Calculations on the Cu<sub>Sb</sub> defect in tellurantimony (antimony telluride) (12.5% Cu doping) with r²SCAN+rVV10 yield a lattice parameter a of 4.211 Å, a cell length c of 30.75 Å, a ⟨d<sub>NN</sub>⟩ (dopant site, 6-fold coordination) of 3.119 Å and a ΔV<sub>atom</sub>/V<sub>atom</sub> of -4.032 %.

Calculations on cadmium diarsenide [P-3m1] with r2SCAN yield a lattice parameter a of 3.773 Å, a cell length c of 5.362 Å, a density of 6.588 g/cm^3, an average nearest-neighbor distance of 2.714 Å and an average distance from Cd to its 6 nearest neighbors of 2.936 Å. Measurements on CdAs2 (tetragonal, I4122) find a density of 5.64 g/cm³.

With PBE, we obtain for Ni<sub>2</sub>TiAl [Fm-3m] a lattice parameter a of 5.898 Å. Experimentally, it has a = 5.85 Å (L2_1 (Heusler)).

Calculations on perovskite-type ScRh<sub>3</sub>B with r2SCAN yield a lattice parameter a of 4.092 Å, a density of 8.836 g/cm^3 and an average nearest-neighbor distance of 2.215 Å. Experimentally, ScRh3B (Pm-3m) has a = 4.078 Å (diffraction).

Calculations on Cs<sub>2</sub>Ag<sub>2</sub>ZrS<sub>3</sub>Se [P1] with HSE06 yield a lattice parameter a of 6.229 Å, a cell parameter along the b axis of 6.252 Å and a cell length c of 7.794 Å.

With PBEsol, we obtain for Ir<sub>3</sub>Co [I4/mmm] (under uniaxial strain of -2% in the [001] direction) a lattice parameter a of 3.772 Å, a cell length c of 7.367 Å, a density of 20.14 g/cm^3, an average nearest-neighbor distance of 2.636 Å, a shortest Co–X distance (X in the first shell) of 2.636 Å and a largest Co–ligand distance in the first coordination shell of 2.667 Å.

With HSE06, we obtain for AgCdInSe<sub>3</sub> [P1] (Cm-ordered, unlike-pair fraction 71%) a lattice parameter a of 4.291 Å, a cell parameter along the b axis of 6.177 Å, a cell length c of 7.479 Å, a density of 5.543 g/cm^3 and an average nearest-neighbor distance of 2.602 Å.

With r2SCAN, we obtain for Ga<sub>4</sub>AlP<sub>5</sub> [R3m] a lattice parameter a of 3.857 Å, a cell length c of 47.22 Å, a density of 3.774 g/cm^3, an average nearest-neighbor distance of 2.360 Å, a shortest Al–X distance (X in the first shell) of 2.361 Å and a largest Al–ligand distance in the first coordination shell of 2.365 Å.

Calculations on cubic sodium sulfide with PBE+D3 yield a lattice parameter a of 6.440 Å. Measurements on Na2S (Fm-3m) find a = 6.53 Å (fluorite, X-ray diffraction).

With r2SCAN, we obtain for cobalt digermanide [C2/m] ((001) plane strained biaxially by +3%) a lattice parameter a of 8.566 Å, a cell parameter along the b axis of 3.498 Å, a cell length c of 6.910 Å, a density of 7.672 g/cm^3, an average nearest-neighbor distance of 2.428 Å and a shortest Co–X distance (X in the first shell) of 2.388 Å. Experimentally, unstrained CoGe2 (face-centered orthorhombic) has a density of 7.5 g/cm³.

Calculations on In<sub>5</sub>AlAs<sub>6</sub> [P3m1] with r2SCAN yield a lattice parameter a of 4.257 Å, a cell length c of 21.03 Å, a density of 5.286 g/cm^3, an average nearest-neighbor distance of 2.593 Å, a shortest In–X distance (X in the first shell) of 2.624 Å and a largest In–ligand distance in the first coordination shell of 2.660 Å.

With r2SCAN, we obtain for Zr<sub>3</sub>Ga<sub>4</sub> [Immm] ((001) plane strained biaxially by +0.5%) a lattice parameter a of 3.841 Å, a cell parameter along the b axis of 3.929 Å, a cell length c of 17.42 Å, a density of 6.980 g/cm^3, an average nearest-neighbor distance of 2.591 Å and a shortest Zr–X distance (X in the first shell) of 2.797 Å.

Calculations on TiMnRuAl [F-43m] (tetrahedral magnetic structure) with PBEsol yield a lattice parameter a of 5.969 Å, a density of 7.211 g/cm^3 and an average nearest-neighbor distance of 2.585 Å.

Calculations on C<sub>11</sub>H<sub>7</sub>AuIN [P-1] with r²SCAN+D3(BJ) yield a lattice parameter a of 4.653 Å, a cell parameter along the b axis of 9.684 Å, a cell length c of 12.23 Å, a density of 2.963 g/cm^3, an average nearest-neighbor distance of 1.246 Å and a shortest H–X distance (X in the first shell) of 1.082 Å. In the lab, it shows a = 4.74, b = 9.804, c = 12.383 Å (single crystal, 296 K, single-crystal X-ray diffraction, on the paper's own axes).

With r2SCAN, we obtain for VPdNi2Ge2 [P4mm] (at 10 GPa) a lattice parameter a of 3.519 Å, a cell length c of 6.131 Å, a density of 9.188 g/cm^3, an average nearest-neighbor distance of 2.379 Å, a shortest Ni–X distance (X in the first shell) of 2.341 Å and a largest Ni–ligand distance in the first coordination shell of 2.799 Å.

With r2SCAN, we obtain for Pd2Ge [P31m] a lattice parameter a of 6.666 Å and a cell length c of 3.520 Å.

Calculations on the Pb<sub>Bi</sub> defect (7-fold site) in La<sub>3</sub>HfBi<sub>5</sub> [P6<sub>3</sub>/mcm] (5% Pb doping) with r2SCAN (remark: doubtful: the k-mesh, or the interpolation on it, may be too coarse) yield a lattice parameter a of 9.854 Å and a cell length c of 6.564 Å.

Calculations on zirconium triiodide [Pmmn] with optB88-vdW yield a lattice parameter a of 6.534 Å, a cell parameter along the b axis of 12.675 Å and a cell length c of 7.335 Å. In experiments on it, a = 6.679, b = 12.594, c = 7.292 Å (293 K, diffraction, on the paper's own axes).

Calculations on rhombohedral bismuth selenide [R-3m] with optB88-vdW yield a lattice parameter a of 4.195 Å and a cell length c of 29.150 Å. When it is measured, a = 4.138 Å.

Calculations on Li<sub>2</sub>Ga<sub>2</sub>Se<sub>3</sub>Te [C2] ((010) plane strained biaxially by +1%) with r2SCAN yield a lattice parameter a of 12.61 Å, a cell parameter along the b axis of 5.877 Å, a cell length c of 6.123 Å, a density of 4.277 g/cm^3, an average nearest-neighbor distance of 2.482 Å and a shortest Li–X distance (X in the first shell) of 2.552 Å.

Calculations on CoPt3 [Pm-3m] with PBE yield a lattice parameter a of 3.886 Å. Experimentally, it has a = 3.84 Å (L1_2).

With r2SCAN, we obtain for Ti<sub>3</sub>Au [P4/mmm] a lattice parameter a of 2.962 Å, a cell length c of 7.759 Å, a density of 8.309 g/cm^3, an average nearest-neighbor distance of 2.854 Å, a shortest Au–X distance (X in the first shell) of 2.854 Å and a largest Au–ligand distance in the first coordination shell of 2.962 Å.

Calculations on SrCaO2 [R-3m] (-1% biaxial strain in the (0001) plane) with HSE06 yield a lattice parameter a of 3.490 Å, a cell length c of 17.41 Å, a density of 4.331 g/cm^3, an average nearest-neighbor distance of 2.460 Å, a shortest Sr–X distance (X in the first shell) of 2.531 Å and a largest Sr–ligand distance in the first coordination shell of 2.531 Å.

With r²SCAN+rVV10, we obtain for NbTi<sub>2</sub>SSe<sub>5</sub> [P3m1] ((0001) plane strained biaxially by +3%) a lattice parameter a of 3.610 Å, a cell length c of 17.95 Å, a density of 5.045 g/cm^3, an average nearest-neighbor distance of 2.562 Å, a shortest Se–X distance (X in the first shell) of 2.563 Å and a largest Se–ligand distance in the first coordination shell of 2.625 Å.